Calculated properties

- karrooite (magnesium dititanate): GW (G₀W₀@r²SCAN) theoretical Eg 4.9 eV [lab value: band gap 3.6 eV (298 K)]
- Na2Pb2USe6 (space group C2/m): HSE06 theoretical Eg 1.6 eV
- ZrAlB4 (space group Pmma), 2:2 superlattice: HSE06 theoretical Eg 0.0 eV
- MgCdS2 (space group P3m1), +2% isotropic strain within the (10-10) plane: B3PW91 theoretical Eg 3.2 eV
- rock-salt lead selenide (space group Fm-3m), pressure: 4 GPa: r²SCANh+SOC theoretical Eg 0.0 eV [lab value: PbSe (cubic, Fm-3m) at ambient pressure: band gap 0.27 eV (300 K)]
- Tl3Cd2VF9 (space group P-3m1): HSE06 theoretical Eg 1.4 eV
- Cu2ZnCdGa2S6 (space group P1), -1.2% biaxial strain in the (001) plane: BEEF-vdW theoretical Eg 0.6 eV
- Ca3BiRu4O14 (space group R-3m): r2SCAN theoretical Eg 0.1 eV
- VCoCuAl (space group F-43m): HSE06 theoretical Eg 0.1 eV
- C7H5AgN4 (space group P21/c): HSE06 theoretical Eg 4.2 eV
- Ga3AlO6 (space group R-3): HSE06 theoretical Eg 5.3 eV [lab value: Al0.5Ga1.5O3 (alloy, monoclinic beta, C2/m): band gap 5.15 eV (film, XPS energy loss onset)]
- ytterbium(II) chloride (space group Pnnm): HSE06 (remark: 4f levels left out) theoretical Eg 6.9 eV
- CaGa2SiP4 (space group I-42m): HISS+SOC theoretical Eg 1.8 eV
- ScGaAl2N4 (space group P4mm), pressure: 2 GPa: M08-HX theoretical Eg 4.7 eV
- Ag3HSe2O8 (space group P-1): r2SCAN theoretical Eg 1.4 eV
- YRhO3 (space group Pnma): GW (G₀W₀@r²SCAN) theoretical Eg 2.1 eV
- Y4InGaN6 (space group P2/m), using the Sc4InGaN6 cell parameters: HSE06 theoretical Eg 1.8 eV
- Ag2SiSeS2 (space group Cmc21): HSE06+D3 theoretical Eg 2.3 eV
- TiNbSb (space group I4/mmm): HSE06 theoretical Eg 0.0 eV
- In2Ga4O9 (space group C2/m): r2SCAN theoretical Eg 2.5 eV
- C6H12N2NiO6 (space group P21): r²SCAN+U+rVV10 theoretical Eg 3.0 eV
- Ca2Fe2Pb2C (space group C2/m): MGGAC theoretical Eg 0.0 eV
- TiRhAg2Al8 (space group P422): r²SCAN+D3(BJ)-ATM theoretical Eg 0.0 eV
- niobium disulfide (space group P63/mmc), P63/mmc before relaxation: optPBE-vdW theoretical Eg 0.0 eV [lab value: NbS2 (phase not stated): band gap 0 eV (a metal, no gap)]